{"formula": "Mn₂AuI₈", "sg": "C2/m", "xc": "r2SCAN+U+rVV10", "mean atomic volume [Å³/atom]": 38.7}
{"formula": "Tl₂Pu₂Br₇", "sg": "Cmmm", "xc": "r2SCAN+U", "mean atomic volume [Å³/atom]": 35.9}
{"formula": "BaBiO3", "sg": "Pm-3m", "xc": "HSE06", "mean atomic volume [Å³/atom]": 16.6, "measured": "BaBiO3 (C2/m): volume 16.42 Å³/atom (diffraction)"}
{"formula": "Rh2In2Sn", "sg": "P-3m1", "case": "+1.5% biaxial strain in the (0001) plane", "xc": "r2SCAN", "mean atomic volume [Å³/atom]": 19.5}
{"formula": "Y₂MnPd₃Si₄", "sg": "P4̄m2", "xc": "r2SCAN", "mean atomic volume [Å³/atom]": 17.0}
{"formula": "Ni₂BiS", "sg": "I4̄2d", "xc": "r2SCAN", "mean atomic volume [Å³/atom]": 18.0}
{"formula": "zinc(II) oxide", "sg": "R3m", "xc": "PET-OMat-S+D3(BJ) (machine-learned potential)", "mean atomic volume [Å³/atom]": 12.1, "measured": "ZnO (P63mc): volume 11.90 Å³/atom (293 K, diffraction)"}
{"formula": "CaMgIn₅", "sg": "P4/mmm", "xc": "r2SCAN", "mean atomic volume [Å³/atom]": 26.2}